Computed values

Mg3ScO4 in Cmmm | r2SCAN | modulus of rigidity (G): 118 GPa | elastic modulus (E): 283 GPa
Ti2Nb5Rh in Pbam | r2SCAN | N_3d(E_F) of Ti in states/(eV·Ti atom): 1.48 | N_4d(E_F) of Nb in states/(eV·Nb atom): 0.97 | N_4d(E_F) of Rh in states/(eV·Rh atom): 0.37
MgO2 in Pa-3, -4.5% biaxial strain in the (001) plane, other dimensions held | PBEsol | softest optical mode frequency at q = 0 (negative if unstable): 205.0 cm-1
BiAlO3 in P-1 | r2SCAN | calculated density: 6.29 g/cm³ | signed distance to the hull of all other phases (positive above): 89 meV per atom | atomization energy per atom: 5.09 eV atom⁻¹ [experiment: BiAlO3 (perovskite, R3c): density 8.201 g/cm³ (from unit-cell volume)]
LaNi5Ga2 in Immm | r2SCAN | Bader volume averaged over La sites: 20.3 Å^3 | Bader volume averaged over Ni sites: 13.7 Å^3 | Bader volume averaged over Ga sites: 13.9 Å^3
MoCr in Pm-3m | r2SCAN | spectral position of the reflectivity minimum: 440 nm | reflectivity at the dip: 57 %
Ca2PdZn7 in P-4m2 | r2SCAN | formation enthalpy: -0.33 eV atom⁻¹
CaAg2Ge2 in I4/mmm | r2SCAN | mean atomic volume: 20.4 Å³ per atom [experiment: volume 20.49 Å³/atom (diffraction)]